Calculated properties

Within PBEsol, GaAl2P3 (I-4m2) is found to have a stiffness matrix element C33 of 129.3 GPa, a stiffness matrix element C44 of 61.49 GPa, a ν (Hill average) of 0.265, a HV (empirical estimate) of 7.243 GPa, an isotropic aggregate VP of 7.140 km s⁻¹ and a transverse elastic wave velocity in the polycrystal of 4.036 km s⁻¹.
Within PBEsol, GaSrGeH (P3m1) (ε_biax = +1% in the (0001) plane) is found to have a stiffness matrix element C33 of 62.82 GPa, a stiffness matrix element C44 of 41.59 GPa, a ΔE vs. the undeformed cell of 1.643 meV per atom, an average in-plane normal stress (+ tensile, − compressive) of 1.494 GPa, a ν (Hill average) of 0.169 and an isotropic aggregate VP of 4.508 km s⁻¹.
In experiments on unstrained AlN (P63mc), the C33 is 390 GPa and the longitudinal speed of sound is 10400 m/s (single crystal, thickness extensional mode). In experiments on unstrained AlN (hexagonal, P63mc), the Poisson's ratio is 0.25 (ceramic). In experiments on unstrained AlN (wurtzite, P63mc), the C44 is 125 GPa (298 K). w-aluminum nitride (ε_biax = +1% in the (0001) plane) was studied in PBEsol, where its stiffness matrix element C33 equals 328.1 GPa, its stiffness matrix element C44 equals 114.4 GPa, its ΔE vs. the undeformed cell equals 2.836 meV per atom, its average in-plane normal stress (+ tensile, − compressive) equals 4.344 GPa, its ν (Hill average) equals 0.243 and its isotropic aggregate VP equals 10.41 km s⁻¹.
Within PBEsol, Al2GaPN2 (P3m1) is found to have a stiffness matrix element C33 of 301.9 GPa, a stiffness matrix element C44 of 50.88 GPa, a ν (Hill average) of 0.306, a HV (empirical estimate) of 8.715 GPa, an isotropic aggregate VP of 7.457 km s⁻¹ and a transverse elastic wave velocity in the polycrystal of 3.942 km s⁻¹.
Within PBEsol, ordered In0.25Ga0.75P (P-4m2) is found to have a stiffness matrix element C33 of 124.5 GPa, a stiffness matrix element C44 of 58.60 GPa, a ν (Hill average) of 0.257, a HV (empirical estimate) of 6.971 GPa, an isotropic aggregate VP of 5.692 km s⁻¹ and a transverse elastic wave velocity in the polycrystal of 3.254 km s⁻¹.
ordered Sc0.5Al0.5N (R3m) was studied in PBEsol, where its stiffness matrix element C33 equals 332.1 GPa, its stiffness matrix element C44 equals 31.50 GPa, its ν (Hill average) equals 0.348, its isotropic aggregate VP equals 8.471 km s⁻¹, its transverse elastic wave velocity in the polycrystal equals 4.094 km s⁻¹ and its Debye temperature from elastic constants equals 593.1 K.
Within PBEsol, Ga3P2As (P3m1) is found to have a stiffness matrix element C33 of 164.5 GPa, a stiffness matrix element C44 of 44.03 GPa, a ν (Hill average) of 0.241, a HV (empirical estimate) of 7.519 GPa, an isotropic aggregate VP of 5.647 km s⁻¹ and a transverse elastic wave velocity in the polycrystal of 3.297 km s⁻¹.
Within PBEsol, PtS (P42/mmc) (-0.75% uniaxial strain along [001]) is found to have a stiffness matrix element C33 of 330.3 GPa, a stiffness matrix element C44 of 25.89 GPa, a ΔE vs. the undeformed cell of 0.597 meV per atom, a uniaxial normal stress (compression negative) of -1.380 GPa, a ν (Hill average) of 0.399 and an isotropic aggregate VP of 4.360 km s⁻¹.
MoNbZrC2 (R3m) was studied in r²SCAN, where its stiffness matrix element C33 equals 428.7 GPa, its stiffness matrix element C44 equals 99.75 GPa, its direction-averaged Drude plasma frequency equals 3.940 eV, its Drude plasma frequency for light polarized in the basal plane equals 3.979 eV, its c-axis Drude plasma frequency equals 3.860 eV and its direction-averaged resistivity scaling figure of merit (ρ0λ) equals 17.98 10⁻¹⁶ Ω m².
Within PBEsol, rhombohedral germanium monoselenide is found to have a stiffness matrix element C33 of 57.29 GPa, a stiffness matrix element C44 of 44.69 GPa, a ν (Hill average) of 0.213, an isotropic aggregate VP of 4.079 km s⁻¹, a transverse elastic wave velocity in the polycrystal of 2.464 km s⁻¹ and a Debye temperature from elastic constants of 290.0 K.
Within PBEsol, iridium dioxide (P4_2/mnm) is found to have a stiffness matrix element C33 of 667.3 GPa, a stiffness matrix element C44 of 110.5 GPa and a ν (Hill average) of 0.346.
TiTaWC3 (I4mm) was studied in PBEsol, where its stiffness matrix element C33 equals 704.5 GPa, its stiffness matrix element C44 equals 173.8 GPa, its direction-averaged Drude plasma frequency equals 6.107 eV, its Drude plasma frequency for light polarized in the basal plane equals 6.946 eV, its c-axis Drude plasma frequency equals 3.922 eV and its direction-averaged resistivity scaling figure of merit (ρ0λ) equals 9.422 10⁻¹⁶ Ω m².
beryllium hydride (P4_2/mnm) was studied in LDA, where its stiffness matrix element C33 equals 265.8 GPa, its stiffness matrix element C44 equals 71.66 GPa, its ν (Hill average) equals 0.189, its isotropic aggregate VP equals 12.80 km s⁻¹, its transverse elastic wave velocity in the polycrystal equals 7.930 km s⁻¹ and its Debye temperature from elastic constants equals 1482 K.
Within PBEsol, lanthanum scandate (P-6m2) (in the LaLuO3 lattice) is found to have a stiffness matrix element C33 of 283.9 GPa, a stiffness matrix element C44 of 3.60 GPa and a ν (Hill average) of 0.378.
NiRuHfSi2 (I-4m2) was studied in PBEsol, where its stiffness matrix element C33 equals 354.6 GPa, its stiffness matrix element C44 equals 93.71 GPa, its direction-averaged Drude plasma frequency equals 4.661 eV, its Drude plasma frequency for light polarized in the basal plane equals 3.991 eV, its c-axis Drude plasma frequency equals 5.771 eV and its direction-averaged resistivity scaling figure of merit (ρ0λ) equals 12.43 10⁻¹⁶ Ω m².
ordered Sc0.25In0.25Al0.5N (P4mm) was studied in PBEsol, where its stiffness matrix element C33 equals 346.4 GPa, its stiffness matrix element C44 equals 169.2 GPa, its ν (Hill average) equals 0.218, its isotropic aggregate VP equals 8.573 km s⁻¹, its transverse elastic wave velocity in the polycrystal equals 5.150 km s⁻¹ and its Debye temperature from elastic constants equals 780.0 K.
Within PBEsol, ordered ZnS0.5Te0.5 (R3m) (ε_biax = +2.25% in the (0001) plane) is found to have a stiffness matrix element C33 of 104.7 GPa, a stiffness matrix element C44 of 24.36 GPa, a ΔE vs. the undeformed cell of 7.288 meV per atom, an average in-plane normal stress (+ tensile, − compressive) of 2.497 GPa, a ν (Hill average) of 0.283 and an isotropic aggregate VP of 4.201 km s⁻¹.
GaAuO2 (P6_3/mmc) was studied in PBEsol, where its stiffness matrix element C33 equals 458.9 GPa, its stiffness matrix element C44 equals 28.56 GPa, its ν (Hill average) equals 0.349, its isotropic aggregate VP equals 4.944 km s⁻¹, its transverse elastic wave velocity in the polycrystal equals 2.378 km s⁻¹ and its Debye temperature from elastic constants equals 347.9 K.
CuLi2As (P6_3/mmc) was studied in PBEsol, where its stiffness matrix element C33 equals 87.85 GPa, its stiffness matrix element C44 equals 27.05 GPa, its ν (Hill average) equals 0.212, its isotropic aggregate VP equals 5.088 km s⁻¹, its transverse elastic wave velocity in the polycrystal equals 3.075 km s⁻¹ and its Debye temperature from elastic constants equals 414.3 K.
In experiments on GeO2 (P42/mnm), the C33 is 599.4 GPa (rutile structure, 298 K), the C44 is 161.5 GPa (single crystal, ultrasonics), the Poisson's ratio is 0.256 (rutile, 293 K, Hill average of single-crystal elastic constants, ultrasonic pulse), the longitudinal speed of sound is 8.56 km/s (rutile, 298 K), the transverse speed of sound is 4.9 km/s (rutile, 298 K) and the Debye temperature is 773.3 K (rutile, 293 K, from elastic constants, Hill average of single-crystal elastic constants, ultrasonic pulse). rutile GeO2 (P42/mnm) was studied in PBEsol, where its stiffness matrix element C33 equals 534.1 GPa, its stiffness matrix element C44 equals 140.8 GPa, its ν (Hill average) equals 0.260, its isotropic aggregate VP equals 8.111 km s⁻¹, its transverse elastic wave velocity in the polycrystal equals 4.622 km s⁻¹ and its Debye temperature from elastic constants equals 723.6 K.
In2BP2As (I-4m2) was studied in LDA, where its stiffness matrix element C33 equals 147.7 GPa, its stiffness matrix element C44 equals 42.92 GPa, its ν (Hill average) equals 0.321, its HV (empirical estimate) equals 5.239 GPa, its isotropic aggregate VP equals 5.055 km s⁻¹ and its transverse elastic wave velocity in the polycrystal equals 2.594 km s⁻¹.
AlGa2BN4 (P-42m) (ε_biax = +2.25% in the (001) plane) was studied in PBEsol, where its stiffness matrix element C33 equals 284.9 GPa, its stiffness matrix element C44 equals 183.3 GPa, its ΔE vs. the undeformed cell equals 9.603 meV per atom, its average in-plane normal stress (+ tensile, − compressive) equals 7.264 GPa, its ν (Hill average) equals 0.230 and its isotropic aggregate VP equals 8.847 km s⁻¹.
cesium peroxide (P6_3/mmc) was studied in PBEsol, where its stiffness matrix element C33 equals 26.03 GPa, its stiffness matrix element C44 equals 12.31 GPa and its ν (Hill average) equals 0.420.
Within PBEsol, AlScIn2N4 (R3m) is found to have a stiffness matrix element C33 of 411.6 GPa, a stiffness matrix element C44 of 108.7 GPa, a ν (Hill average) of 0.257, an isotropic aggregate VP of 7.374 km s⁻¹, a transverse elastic wave velocity in the polycrystal of 4.217 km s⁻¹ and a Debye temperature from elastic constants of 624.1 K.
Within PBEsol, Ru3NbTi2 (P4/mmm) is found to have a stiffness matrix element C33 of 383.8 GPa, a stiffness matrix element C44 of 90.88 GPa, a direction-averaged Drude plasma frequency of 4.126 eV, a Drude plasma frequency for light polarized in the basal plane of 4.625 eV, a c-axis Drude plasma frequency of 2.879 eV and a direction-averaged resistivity scaling figure of merit (ρ0λ) of 13.84 10⁻¹⁶ Ω m².
Within LDA, alpha-aluminium hydride (at a pressure of 6 GPa) is found to have a stiffness matrix element C33 of 164.3 GPa, a stiffness matrix element C44 of 73.84 GPa, a ν (Hill average) of 0.155, an isotropic aggregate VP of 9.214 km s⁻¹, a transverse elastic wave velocity in the polycrystal of 5.885 km s⁻¹ and a Debye temperature from elastic constants of 1009 K.
Within PBEsol, ordered In0.5Ga0.5N (R-3m) (ε_biax = -3% in the (0001) plane) is found to have a stiffness matrix element C33 of 481.4 GPa, a stiffness matrix element C44 of 118.3 GPa, a ΔE vs. the undeformed cell of 30.32 meV per atom, an average in-plane normal stress (+ tensile, − compressive) of -15.42 GPa, a ν (Hill average) of 0.272 and an isotropic aggregate VP of 7.085 km s⁻¹.
Within PBEsol, ordered Mg0.5Zn0.5S0.5Se0.5 (P3m1) is found to have a stiffness matrix element C33 of 111.2 GPa, a stiffness matrix element C44 of 17.06 GPa, a ν (Hill average) of 0.342, an isotropic aggregate VP of 4.883 km s⁻¹, a transverse elastic wave velocity in the polycrystal of 2.395 km s⁻¹ and a Debye temperature from elastic constants of 283.8 K.
Within PBEsol, TaVN (P4/nmm) is found to have a stiffness matrix element C33 of 503.6 GPa, a stiffness matrix element C44 of 131.8 GPa, a direction-averaged Drude plasma frequency of 5.038 eV, a Drude plasma frequency for light polarized in the basal plane of 5.742 eV, a c-axis Drude plasma frequency of 3.192 eV and a direction-averaged resistivity scaling figure of merit (ρ0λ) of 11.29 10⁻¹⁶ Ω m².
Al2Ni (P-3m1) was studied in PBEsol, where its stiffness matrix element C33 equals 301.7 GPa, its stiffness matrix element C44 equals 59.42 GPa, its ν (Hill average) equals 0.308, its isotropic aggregate VP equals 6.459 km s⁻¹, its transverse elastic wave velocity in the polycrystal equals 3.401 km s⁻¹ and its Debye temperature from elastic constants equals 475.3 K.
Experiment gives SnO2 (P42/mnm) a C33 of 449.6 GPa (cassiterite (rutile structure), 298 K), a C44 of 103.1 GPa (single crystal, 300 K) and a Poisson's ratio of 0.29 (298 K). Within PBEsol, rutile SnO2 (P42/mnm) is found to have a stiffness matrix element C33 of 402.0 GPa, a stiffness matrix element C44 of 88.24 GPa and a ν (Hill average) of 0.301.
Within r²SCAN, TiNb2N3 (P-6m2) is found to have a stiffness matrix element C33 of 795.1 GPa, a stiffness matrix element C44 of 156.5 GPa, a direction-averaged Drude plasma frequency of 2.710 eV, a Drude plasma frequency for light polarized in the basal plane of 3.163 eV, a c-axis Drude plasma frequency of 1.424 eV and a direction-averaged resistivity scaling figure of merit (ρ0λ) of 21.05 10⁻¹⁶ Ω m².